TiNb3C3 (Pm-3m) was studied in DFT-PBEsol, where its ΔEf equals -0.56 eV atom⁻¹.
C11H9F2NO2 (P-1) was studied in r2SCAN+rVV10, where its second-order elastic constant C44 equals 9.5 GPa, its second-order elastic constant C55 equals 8.2 GPa, its second-order elastic constant C66 equals 9.0 GPa, its second-order elastic constant C14 equals 0.2 GPa, its second-order elastic constant C15 equals 2.5 GPa and its second-order elastic constant C16 equals 4.1 GPa.
Within DFT-r2SCAN, SrO2 (strontium dioxide) (Immm) is found to have a ⟨V_Bader⟩(Sr) of 16.8 Å³ and a ⟨V_Bader⟩(O) of 14.4 Å³.
Within DFT-r2SCAN, CuPt4S8 (R-3m) is found to have a ΔEf of -0.37 eV atom⁻¹.
Within r2SCAN with HSE06 band edges, the point defect Hf(Lu) in Lu(SeO3)F (P2_1/m) is found to have a PL FWHM (300 K, hole capture, initial charge 0) of 0.87 eV.
KCaBr3 (R-3) was studied in PET-OMat-S (machine-learned potential), where its ΔEf equals -2.08 eV atom⁻¹.
Within DFT-r2SCAN, Fe4Pt (I4/m) is found to have an average Bader charge of Fe of 0.26 e and an average Bader charge of Pt of -1.05 e.
AgAuS2 (C2/m) (at 600 K) was studied in r2SCAN+rVV10, where its third-order force as a percentage of the second-order force for classical thermal displacements equals 28, its 4ph percentage of the scattering rate of heat-carrying modes equals 41 and its percentage of κ_lat carried by phonon coherences equals 9.
Within DFT-HSE06, VRh2Ni (P4/mmm) is found to have a calculated band gap of 0.00 eV.
Within r2SCAN+rVV10, Tl3YNp2Se6 (C2/m) is found to have an a-axis electron effective mass of 0.35 m₀, a b-axis electron effective mass of 0.38 m₀ and an electron effective mass perpendicular to the ab plane of 3.6 m₀.
CaCuAs (P6_3/mmc) was studied in r2SCAN+rVV10, where its V/N equals 19.6 Å³ per atom.
Ga7P4As3 (R3m) was studied in DFT-PBEsol, where its compression modulus equals 78 GPa.
Within DFT-r2SCAN, Ca2Cu3AgGe4 (P-4m2) is found to have a reflectivity (450 nm) of 32 %, a reflectivity (550 nm) of 60 %, a reflectivity (633 nm) of 72 % and a reflectivity (650 nm) of 73 %.
Within r2SCAN+rVV10, amorphous Te0.7In0.18Se0.12 (remark: a learned potential made the glass; this method failed its lab check; its conductivities tend to be low) is found to have a κAF at 100 K of 0.133 W/(m K), a κAF at 150 K of 0.138 W/(m K), a κAF at 200 K of 0.140 W/(m K), a κAF at 250 K of 0.141 W/(m K), a κAF at 400 K of 0.142 W/(m K) and a κAF at 500 K of 0.142 W/(m K).
A neutral K vacancy (3-fold site) in KBiO3 (Pn-3) (60-atom cell, from the pure elements) was studied in DFT-HSE06 (remark: doubtful: it includes the strain energy of another functional's geometry), where its ΔEf equals 5.33 eV.
LiGdCl4 (I4_1/a) (at 300 K) was studied in DFT-r2SCAN, where its median mean free path of heat-carrying phonons equals 23 nm, its median group velocity of heat-carrying phonons equals 1.9 km s⁻¹ and its median τ of heat-carrying phonons equals 10 ps.
Within DFT-PBEsol, TiIrRhIn (I-4m2) is found to have a ρλ perpendicular to the c-axis of 69.30 10⁻¹⁶ Ω m², a c-axis resistivity–mean free path product of 5.841 10⁻¹⁶ Ω m², an isotropic Poisson ratio (VRH) of 0.315, a vL (polycrystal) of 5.220 km s⁻¹, a S-wave velocity of the polycrystalline material of 2.712 km s⁻¹ and a Debye characteristic temperature from elastic data of 363.7 K.
CeMoO4Br (Pc) was studied in r2SCAN+U, where its magnetic moment equals 0.14 Bohr magnetons per atom.
ordered Hg0.75Cd0.25Se (I-42m) was studied in r2SCAN+rVV10, where its elastic shear modulus equals 12.8 GPa, its Young's modulus E equals 35.4 GPa, its Poisson's ratio (μ) equals 0.38, its theoretical density equals 7.41 g/cm³, its bulk modulus (K) equals 51.0 GPa and its universal elastic anisotropy index equals 1.6.
Within r2SCAN+rVV10 with HSE06 band edges, F-43m CdSe(100) on P4/nmm ThOS(001) is found to have a VBO (film − the substrate) of 1.16 eV and a CBO (film − the substrate) of 0.70 eV.
Zr3In (Pm-3n) was studied in DFT (LDA), where its V/N equals 20.9 Å³ per atom. As measured, Zr3In (Pm-3m) has a volume of 22.18 Å³/atom (diffraction).
Within DFT-r2SCAN, the 99Ru Mössbauer resonance in TaNi2Ru (P4/mmm) is found to have an isomer shift at Ru nuclei with respect to a metallic Ru absorber of 0.00 mm/s, a Ru quadrupole interaction eQV_zz of -0.54 mm/s, a Vzz at the Ru nucleus of -6.99 ×10²¹ V/m² and a quadrupole asymmetry parameter for ruthenium of 0.00.
LiVP (P4/nmm) was studied in DFT-r2SCAN, where its maximum local magnetic moment equals 0.89 μB, its μ0M equals 0.00 T, its magnitude of the spin polarization at the Fermi level equals 0.00 % and its E(lowest non-FM order) − E(FM) equals -48 meV per magnetic atom.
Within DFT-r2SCAN, FeCoSi (P-62m) is found to have a Fermi-level density of states of 0.35 per eV per atom.